We ran r²SCAN+rVV10 on trigonal WNbSe$_{2}$Te$_{2}$ (P3m1, No. 156) (+1% (0001) biaxial strain) and found that its lattice constant a is 3.536 Å, its lattice constant c is 27.07 Å, its density is 7.816 g/cm³, its mean distance to the nearest neighbour is 2.657 Å, its shortest distance from Te to its first shell of neighbours is 2.724 Å and its longest distance from Te to its first shell of neighbours is 2.801 Å.
We ran DFT (PBEsol) on AlBN2 (P-4m2) and found that its lattice constant a is 2.795 Å, its lattice constant c is 4.128 Å, its density is 3.388 g/cm³ and its mean distance to the nearest neighbour is 1.693 Å.
When In5AlP4Sb2 (P3m1) is calculated with DFT (r2SCAN), the lattice constant a is 4.270 Å, the lattice constant c is 21.08 Å, the density is 4.831 g/cm³ and the mean distance to the nearest neighbour is 2.571 Å.
When Si incorporated on the Sn sublattice (SiSn) in cubic barium tin oxide (Pm$\bar{3}$m, No. 221) (25% Si substitution) is calculated with hybrid DFT (HSE06), the lattice constant a is 4.033 Å, the mean distance from the doped site to its 6 nearest neighbours is 1.877 Å and the change in volume per atom is -6.321 %.
We ran DFT (PBEsol) on tetragonal Ga$_{3}$Co$_{2}$Fe (P4/mmm, No. 123) and found that its lattice constant a is 2.843 Å, its lattice constant c is 8.517 Å, its density is 9.233 g/cm³ and its mean distance to the nearest neighbour is 2.454 Å.
Experimentally, Hg3Cs2S4 (Ibam) has a = 6.278, b = 11.601, c = 14.431 Å (293 K, diffraction, on the paper's own axes). When orthorhombic Hg$_{3}$Cs$_{2}$S$_{4}$ (Ibam, No. 72) is calculated with r²SCANh, the lattice constant a is 6.321 Å, the lattice constant b is 11.760 Å and the lattice constant c is 14.540 Å.
When Sc4TiO8 (C2/m) (-1.5% biaxial strain in the (010) plane) is calculated with DFT (r2SCAN), the lattice constant a is 11.79 Å, the lattice constant b is 3.132 Å, the lattice constant c is 9.975 Å, the density is 3.820 g/cm³, the mean distance to the nearest neighbour is 1.984 Å and the shortest distance from O to its first shell of neighbours is 1.953 Å.
When Zn incorporated on the Cu sublattice (ZnCu) (site 2 of 4) in tetragonal Cu$_{4}$Pd (P4$_{2}$/m, No. 84) (1-in-32 replacement) is calculated with DFT (r2SCAN), the lattice constant a is 5.840 Å, the lattice constant c is 7.218 Å, the mean distance from the doped site to its 12 nearest neighbours is 2.618 Å and the change in volume per atom is 0.339 %.